Measured properties

compound	unit cell volume (measured) [Å³]
Zn2MoSeO7 (P21, Z = 2, 293 K, diffraction)	305
Li2Fe2Mo3O12 (Pbcn, 76 atoms per cell, diffraction)	1140
BH10C4N3 (P21/c, Z = 4, 203 K, diffraction)	670
H5C3Cl3O (P21/c, 48 atoms per cell, 200 K, diffraction)	663